compound & space group & system & method & remark & result & experiment \\
\hline
RbBaSnNbO$_{6}$ & #186 & - & DFT-r2SCAN & - & lattice thermal conductivity in its best direction at 300 K by the Boltzmann equation in r2SCAN 1.96 W/(m K) & - \\
Y$_{2}$CuAuO$_{4}$ & #187 & - & DFT-r2SCAN & - & electrons per atom (filled shells, O 2p) 5.0; band centre from the valence band top (filled shells, O 2p) -3.59 eV & - \\
Ni$_{15}$Zn$_{4}$Sn & #123 & - & DFT-r2SCAN & - & states at the Fermi level per eV per atom of its element (Ni 3d) 0.69; states at the Fermi level per eV per atom of its element (Zn 3d) 0.022; states at the Fermi level per eV per atom of its element (Sn 5s) 0.096; states at the Fermi level per eV per atom of its element (Sn 5p) 0.18 & - \\
GaAl$_{2}$N$_{3}$ & #9 & holes & r2SCAN + SOC & - & highest power factor over relaxation time (300 K) 37 ×10¹⁰ W/(m K² s); highest power factor over relaxation time (600 K) 79 ×10¹⁰ W/(m K² s); highest power factor over relaxation time (900 K) 110 ×10¹⁰ W/(m K² s) & - \\
ThCr2Si2-type SrCo$_{2}$Si$_{2}$ & #139 & - & r2SCAN+rVV10 & - & density of states within about 0.2 eV of the Fermi level 0.342 states/eV per atom & - \\
VMoO5 & P4/n & - & vdW-DF-cx & - & lattice constant a 6.578 Å; lattice constant c 4.311 Å & a = 6.608 Å \\
amorphous Al$_{2}$O$_{3}$–P$_{2}$O$_{5}$–B$_{2}$O$_{3}$ (65 mol% Al$_{2}$O$_{3}$, 24 mol% P$_{2}$O$_{5}$, 11 mol% B$_{2}$O$_{3}$) & - & - & r2SCAN+rVV10 & a learned potential made the glass & density 2.75 g/cm³ & - \\
FeGa & R-3m & - & DFT-r2SCAN & - & density of states within about 0.4 eV of the Fermi level 0.442 states/eV per atom; spin polarisation near the Fermi level -58.93 %; largest spin moment on one atom 2.709 μB & - \\
SrCu$_{2}$O$_{3}$ & #65 & pressure: 5 GPa & DFT-PBEsol & - & lattice constant a 3.875 Å; lattice constant b 11.37 Å; lattice constant c 3.362 Å; density 5.890 g/cm³; mean distance to the nearest neighbour 1.989 Å; longest distance from Cu to its first shell of neighbours 1.938 Å & SrCu2O3 (Cmmm): a = 3.93 Å (290 K, powder X-ray diffraction, on the paper's own axes) \\
3C-SiC & F-43m & at 300 K & DFT-r2SCAN & - & median free path (heat carriers) 520 nm; median speed (heat carriers) 7.2 km/s; median lifetime (heat carriers) 66 ps & - \\
C$_{10}$H$_{8}$ClCuN$_{2}$S & #2 & - & r2SCAN+rVV10 & - & bulk modulus 15 GPa & - \\
VWFe & P4/nmm & - & DFT-r2SCAN & - & absorption of a small sphere in water (400 to 700 nm) 8.7 μm²/μm³; absorption of a small sphere in water (700 to 1350 nm) 4.0 μm²/μm³ & - \\